First-principles data

Compound  Space group  System  Functional  Remark  Result  experiment
Zn$_{3}$TeS$_{2}$  Cc, No. 9  S antisite on the Zn site, site 4a at 0.04 0.4 0.03  r2SCAN with HSE06 band edges  -  transition level above valence band (+1/0) 0.54 eV; transition level below conduction band (+1/0) 2.04 eV; transition level above valence band (-1/-2) 1.66 eV; transition level below conduction band (-1/-2) 0.91 eV  -
Co(OH)$_{2}$  C2/m, No. 12  -  r2SCAN+U+rVV10  has imaginary modes; without LO-TO splitting  highest zone-center phonon frequency 3762 cm⁻¹  Co(OH)2 (P-3m1): highest zone-centre phonon 3630 cm⁻¹ (powder, 295 K, infrared absorption)
MoAg  P2$_{1}$/m, No. 11  -  PBEsol  -  bulk modulus 180 GPa  -
YPdSb  P6$_{3}$mc, No. 186  -  r²SCAN  -  density 7.80 g/cm³; cohesive energy 4.78 eV/atom; states at Fermi level 0.074 per eV per atom  -
SnS$_{2}$  Fd-3m, No. 227  -  r²SCAN  -  mean linear thermal expansion (100 K) 4.9 ppm/K; mean linear thermal expansion (200 K) 8.2 ppm/K; mean linear thermal expansion (300 K) 9.2 ppm/K; mean linear thermal expansion (400 K) 9.6 ppm/K; mean linear thermal expansion (500 K) 9.8 ppm/K; mean linear thermal expansion (700 K) 9.9 ppm/K  -
BiCdSe$_{2}$Cl  C2/m, No. 12  -  r2SCAN+rVV10  -  energy above hull 15 meV/atom; cohesive energy 2.90 eV/atom; density 6.51 g/cm³; formation energy with spin-orbit coupling -0.731 eV/atom  -
Mg$_{6}$IrAg$_{3}$  P2$_{1}$/m, No. 11  -  r²SCAN  -  states at the Fermi level 0.29 per eV per atom  -
Sr$_{4}$FeRuO$_{8}$  Cmmm, No. 65  -  r2SCAN+U  -  mean electron effective mass 2.40 electron masses  -
Ta$_{3}$Mo$_{13}$  Amm2, No. 38  -  r²SCAN  -  elastic constant (C44) 96.7 GPa; elastic constant (C55) 157 GPa; elastic constant (C66) 95.3 GPa  -
Bi6SbO12  R-3  -  r²SCAN  -  quadrupole coupling size (Sb) 25.7 MHz; highest NQR line (Sb) 7.71 MHz  -
SbSeI  P2$_{1}$/m, No. 11  -  r2SCAN + SOC  -  valence spin splitting 0.00 meV; valence spin splitting coefficient α 0.00 eV Å; conduction spin splitting 0.00 meV; conduction spin splitting coefficient α 0.00 eV Å  -
TaAsO$_{4}$  P-1, No. 2  -  r2SCAN shifted to the HSE06 gap  -  onset of direct absorption at 1 per μm 4.16 eV; calculated onset above band gap 0.22 eV; onset of direct absorption at 10 per μm 4.47 eV; direct absorption at 589 nm 0.00 per μm; efficiency of an ideal solar cell 0.5 μm thick by direct absorption 0.0 %  -
Pd$_{2}$NbIn  P4/mmm, No. 123  -  r²SCAN  -  electrons per atom (filled shells, Pd 4d) 9.2; band centre from the Fermi level (filled shells, Pd 4d) -3.66 eV; electrons per atom (filled shells, Nb 4d) 4.1; band centre from the Fermi level (filled shells, Nb 4d) -2.25 eV; electrons per atom (filled shells, In 5s) 1.0; band centre from the Fermi level (filled shells, In 5s) -6.69 eV  -
zinc blende GaN  -  -  PBEsol, with HSE06's band energies  -  acoustic phonons' share of the electrons' resistance, to the nearest 5% 15 %; momentum relaxation time of electrons 240 fs; electron mobility from full matrix elements, along the best axis 2000 cm²/(V s); size of the Seebeck coefficient with 10¹⁸ electrons per cm³, by that model 260 μV/K; electrons' density-of-states mass on HSE06's bands 0.20 mₑ; acoustic phonons' share of the holes' resistance, to the nearest 5% 45 %  -
Mg6SiO8  Fm-3m  at 600 K  r²SCAN  -  median free path (heat carriers) 15 nm; median speed (heat carriers) 5.6 km/s; median lifetime (heat carriers) 2.4 ps  -
LaY$_{4}$As$_{5}$  C2/m, No. 12  -  r2SCAN+rVV10  -  elastic constant (C46) -15.6 GPa  -
Ga$_{4}$Bi$_{3}$As  R3m, No. 160  -  PBEsol  metallic, and in good metals electrons carry most of the heat; the lattice part leaves out scattering by electrons, so may be too high  lowest optical phonon at the zone centre (negative if imaginary) 26.09 cm⁻¹; mean lattice thermal conductivity at 300 K 5.858 W/(m K); lattice thermal conductivity across the c axis at 300 K 6.328 W/(m K); lattice thermal conductivity along the c axis at 300 K 4.916 W/(m K); mean lattice thermal conductivity at 300 K with a single isotope of each element 5.886 W/(m K)  -
CoNbO$_{4}$  C2/m, No. 12  -  r2SCAN+U  -  density 5.08 g/cm³  -
Cu$_{2}$B$_{2}$O$_{5}$  P-1, No. 2  -  r2SCAN+U  -  bulk modulus 101 GPa  -
RhPdP  P4/nmm  -  r²SCAN  -  density 9.24 g/cm³; energy above competing phases 12 meV/atom; cohesive energy 4.99 eV/atom; states at Fermi level 0.17 per eV per atom  -
La$_{2}$MnPt$_{3}$Sb$_{4}$  P-4m2, No. 115  -  r²SCAN  -  nearest neighbours (Pt–Sb) 2.62 Å; nearest neighbours (Mn–Sb) 2.72 Å; nearest neighbours (La–Sb) 3.50 Å  -
W$_{2}$Ru$_{2}$CN  Pm, No. 6  -  PET-OMat-S (machine-learned potential)  -  lowest optical phonon at the zone centre (negative if imaginary) 118.4 cm⁻¹  -
Zr$_{4}$TaAl$_{3}$(111) surface  I4/mcm, No. 140  -  r²SCAN  -  work function 3.91 eV  -
BaPd$_{5}$Bi$_{2}$  Immm, No. 71  -  r²SCAN  -  plasma frequency 3.48 eV; rms Fermi velocity 4.52 ×10⁵ m/s; resistivity times mean free path 19.6 ×10⁻¹⁶ Ω m²; lowest plasma frequency 2.88 eV; highest plasma frequency 4.07 eV; resistivity times mean free path along best axis 13.5 ×10⁻¹⁶ Ω m²  -
Zr$_{6}$Co$_{2}$Ga  Immm, No. 71  -  r²SCAN  -  electrons per atom (filled shells, Ga 4p) 2.6; band centre from the Fermi level (filled shells, Ga 4p) -2.36 eV  -
AsFCl2  Cm, #8  -  rev-vdW-DF2  -  formation energy -1.24 eV per atom  -
Sr$_{2}$La$_{2}$Cr$_{3}$MoO$_{12}$  C2/m, No. 12  -  r2SCAN + SOC  -  spin magnetisation 0.10 T  -
ordered SnTe$_{0.25}$Se$_{0.75}$  Pm, No. 6  -  HSE06+D3  -  calculated least direct gap 1.07 eV; density 6.56 g/cm³; energy above competing phases 15 meV/atom  -
V2Ni9Si  P4/mmm  -  r²SCAN  metallic, and in good metals electrons carry most of the heat  bulk over shear modulus 2.25; longitudinal sound speed 6.61 km/s; transverse sound speed 3.50 km/s; mean sound speed 3.91 km/s; Debye temperature 527 K; minimum lattice thermal conductivity 1.6 W/(m K)  -
a-HfSiO$_{4}$ with a largely disordered BePb metal gate, with 7 O/nm² at the interface  -  -  r²SCAN  a learned potential made the glass; this method failed its lab check  effective work function 4.409 eV  -
Ru$_{2}$TiCN$_{2}$  I4/mmm, No. 139  -  LAK  -  density of states within about 0.2 eV of the Fermi level 0.972 states/eV per atom  -
K4BeP2  R-3m  C on P's site, in the growth that favours it most  r2SCAN+rVV10 with HSE06 band edges  -  formation energy with Fermi level at valence band top (charge +1) 2.73 eV; formation energy with Fermi level at valence band top (charge 0) 3.15 eV; formation energy with Fermi level at valence band top (charge -1) 4.97 eV  -